{"formula": "ZnSb2O6", "sg": "P-31m", "xc": "HSE06", "theoretical E_g (direct) [eV]": 3.334, "observed": "ZnSb2O6 (P42/mnm): band gap = 3.35 eV (powder, UV-vis diffuse reflectance)"}